We ran DFT-r2SCAN on Zr4Zn3 [I4/mmm] and found that its Drude plasma frequency is 3.54 eV, its r.m.s. Fermi speed is 3.55 ×10⁵ m/s, its ρ_0 × λ is 15.7 ×10⁻¹⁶ Ω m², its ħω_p,min is 2.63 eV, its largest intraband plasma frequency is 3.92 eV and its ρλ product along the best axis is 12.2 ×10⁻¹⁶ Ω m².
When GaZn2Mg2 [Immm] is calculated with DFT-r2SCAN, the formation energy from the elements is -0.10 eV per atom.
We ran DFT-r2SCAN on AgGe2SiP4 [Fmm2] and found that its formation energy from the elements is -0.02 eV per atom.
We ran DFT-r2SCAN on Al4Pt3Ni3Co2 [Pm] (10 GPa) and found that its lattice parameter a is 5.314 Å, its b-axis length is 2.748 Å, its length of lattice vector c is 10.33 Å, its density is 11.15 g cm⁻³, its mean nearest-neighbour distance is 2.450 Å and its min. Pt–1NN distance is 2.502 Å.
When Mn2IrPd [P4/mmm] is calculated with DFT-r2SCAN, the volume is 14.2 Å3/atom.
When Ga3IrSc3Si2 [P-62m] is calculated with DFT-r2SCAN, the d_NN(Ga–Si) is 2.54 Å, the d_NN(Ir–Ga) is 2.59 Å and the d_NN(Sc–Ir) is 2.74 Å.
We ran DFT-r2SCAN on NdNiB5O10 [P21/c] and found that its modulus of rigidity (G) is 84 GPa and its tensile modulus is 216 GPa.
We ran DFT-r2SCAN on Al3Cu2FeZr2Hf [Amm2] and found that its theoretical VBM–CBM gap is 0.00 eV.
We ran DFT-r2SCAN on Ga4Zr3HfSb4 [I4mm] and found that its lowest zone-center optical phonon frequency (negative if imaginary) is 54.70 cm^-1.
When Mn5SbP6O24 [P1] is calculated with r2SCAN+U, the single-crystal elastic constant C24 is 17.0 GPa, the single-crystal elastic constant C25 is -9.3 GPa, the single-crystal elastic constant C26 is 15.2 GPa, the single-crystal elastic constant C34 is 14.9 GPa, the single-crystal elastic constant C35 is -13.0 GPa and the single-crystal elastic constant C36 is 6.7 GPa.
When an isolated sheet of Sb4S2SeTe3 [Cm] (2-layer stack) is calculated with HISS+SOC, the theoretical direct gap E_g,dir is 0.265 eV.
When Li2KF3 [Immm] (biaxial ε_∥ = +1.6%, (010) plane) is calculated with DFT-HSE06, the theoretical direct gap E_g,dir is 9.255 eV, the E_strain is 1.344 meV atom⁻¹ and the average in-plane stress (tensile positive) is 1.117 GPa.
When the O_i defect in Ag2CaO4 [I4_1/a] is calculated with r2SCAN with HSE06 band edges, the photoluminescence linewidth at 300 K for recombination of a conduction-band electron with the defect in charge state +1 is 0.27 eV.
When Cl on O's site in Rb2Cd(SeO3)2 [R-3m] is calculated with r2SCAN with HSE06 band edges, the trap level E_t − E_v (+/0) is 2.47 eV, the donor ionization energy (+/0) is 2.98 eV, the acceptor ionization energy (0/-) is 3.64 eV and the trap depth E_c − E_t (0/-) is 1.81 eV.
When electrons in PdGa [P213] is calculated with r2SCAN + SOC (remark: The undoped crystal's own electrons and holes change the coefficient by 10 μV/K or more up to 10²¹ per cm³ at 300 K, up to 10²¹ at 600 K and up to 10²¹ at 900 K, and the second set's often at heavier doping and lower temperature too. Those values, of which some even have their sign reversed, hang on the overlap, and on giving electrons and holes the same relaxation time. HSE06 gives these bands no gap), the S (300 K, doping 1e+18 cm⁻³) is 8 uV/K, the S (300 K, doping 1e+19 cm⁻³) is 8 uV/K, the S (300 K, doping 1e+20 cm⁻³) is 8 uV/K and the S (300 K, doping 1e+21 cm⁻³) is 6 uV/K.
We ran DFT-r2SCAN on In2Si2S3O3 [P1] and found that its lowest zone-center optical phonon frequency (negative if imaginary) is 62.45 cm^-1, its mean clamped-ion dielectric constant is 5.380 and its isotropically averaged refractive index n(λ → ∞) is 2.320.
When the Na_Ag defect in lunar caustic [R3c] (at the chemical potentials of the host's decomposition phases) is calculated with r2SCAN with HSE06 band edges, the E_form (E_F at midgap) is -0.01 eV.
We ran DFT-r2SCAN on the (001) surface of Nb2RuPdSn2 [I-42d] (ending in RuPd over Nb2Sn2, from the bulk band edges) and found that its valence band maximum below the vacuum level is 4.35 eV.
When InLa3Li3Si2 [P-62m] is calculated with DFT-r2SCAN, the 5d orbital population per La atom (occupied states) is 2.1, the normalized first moment of the occupied La 5d projected density of states about E_F is -1.48 eV, the 4f orbital population per La atom (occupied states) is 0.1, the normalized first moment of the occupied La 4f projected density of states about E_F is -0.86 eV, the 5s orbital population per In atom (occupied states) is 1.3 and the normalized first moment of the occupied In 5s projected density of states about E_F is -5.05 eV.
We ran DFT-HSE06 on Se in place of Ge at the interface of TiGe2(010) on Ge(001) (1.24×10¹⁴ per cm²) (remark: an idealized interface; the same calculation in r2SCAN failed its lab check) and found that its n-type Schottky barrier height is 0.61 eV and its Φ_Bp is 0.14 eV.
We ran DFT-r2SCAN on the (10-4) facet of Nb3CsSe3 [P2_1/m] (remark: perhaps lowered by a distortion) and found that its surface energy is 0.17 J/m².
When Li2VSiO5 [P4/nmm] is calculated with r2SCAN+U, the formation energy relative to the convex hull is 0.0 meV atom⁻¹ and the density is 3.21 g cm⁻³.
When IrBaNaH6 [F-43m] is calculated with DFT-r2SCAN, the ⟨V_Bader⟩(Na) is 10.4 Å³, the ⟨V_Bader⟩(Ba) is 25.9 Å³, the ⟨V_Bader⟩(Ir) is 20.4 Å³ and the ⟨V_Bader⟩(H) is 10.2 Å³.
We ran r2SCAN + SOC on electrons in Cd3Se2S [Cc] and found that its largest ratio of power factor to scattering time at 300 K is 1.3 ×10¹⁰ W/(m K² s), its largest ratio of power factor to scattering time at 600 K is 3.7 ×10¹⁰ W/(m K² s) and its largest ratio of power factor to scattering time at 900 K is 6.6 ×10¹⁰ W/(m K² s).
When Sc2Al [I4/mmm] is calculated with DFT-r2SCAN, the d_NN(Sc–Al) is 2.97 Å.
When Ag2ZrTe3 [C2/m] is calculated with r2SCAN+rVV10, the electron density-of-states effective mass is 2.7 m₀, the conduction-band effective DOS at 300 K is 1.1e+20 cm^-3, the E_CB2 − E_CB1 is 0.27 eV, the hole effective mass m_h* is 0.38 m₀, the hole density-of-states effective mass is 0.64 m₀ and the VB effective density of states at 300 K is 1.3e+19 cm^-3.
We ran DFT-r2SCAN on Ba6PdAg3 [P21/c] and found that its principal EFG component V_zz at the Pd site is -1.90 ×10²¹ V/m², its asymmetry parameter of the electric field gradient at Pd is 0.63, its size of the Pd NMR quadrupolar coupling C_Q is 30.4 MHz and its Pd NQR frequency ν_NQR (highest line) is 8.55 MHz.
In the lab, V2ThO7 (β, Pnnm) shows a density of 5.15 g/cm³. When V2ThO7 [Pmmn] is calculated with r2SCAN+U, the density is 4.21 g cm⁻³ and the E_compound − E_competing phases is 40 meV atom⁻¹.
Experimentally, AlMo2TiC2 (P63/mmc) has a highest zone-centre phonon of 704.2 cm⁻¹ (powder, Raman). When o-MAX AlMo2TiC2 is calculated with DFT-PBEsol (remark: without LO-TO splitting), the highest phonon wavenumber at q = 0 (without LO–TO splitting) is 727 cm^-1.
When AuCu3H [Pm-3m] is calculated with G0W0 from r2SCAN, the hot-electron lifetime at 2 eV (G0W0) is 11.3 fs, the electron inelastic mean free path λ at 2 eV in the G0W0 approximation is 13.5 nm, the electron inelastic mean free path λ at 5 eV in the G0W0 approximation is 3.4 nm, the G0W0 quasiparticle lifetime of holes 2 eV below the Fermi level is 21.3 fs and the hot-hole inelastic mean free path λ_h at 2 eV from one-shot GW is 3.9 nm.
We ran DFT-HSE06 on the Sr_Ag defect in GaAg2BO4 [I-4] (Wyckoff site 2a, x = 0, y = 0, z = 0) (remark: further charges may be stable) and found that its donor ionization energy (+/0) is 0.04 eV.
We ran r2SCAN+rVV10 with HSE06 band edges on the V_F defect in C6H2PO2F5 [P2_1] (Wyckoff site 2a, x = 0.21, y = 0.46, z = 0.24) and found that its ZPL for capture of a valence-band hole (initial charge state -1) is 3.08 eV, its E_rel (h⁺ capture at q = -1) is 0.71 eV, its mean energy of the phonons coupled to hole capture by a centre of charge -1 is 121 meV, its classical activation barrier to radiationless hole capture at a centre of charge -1 is 1.97 eV, its peak photon energy emitted if hole capture by the -1 charge state is radiative is 2.37 eV and its spectral width of the emission at T = 300 K (h⁺ capture, initial q = -1) is 0.70 eV.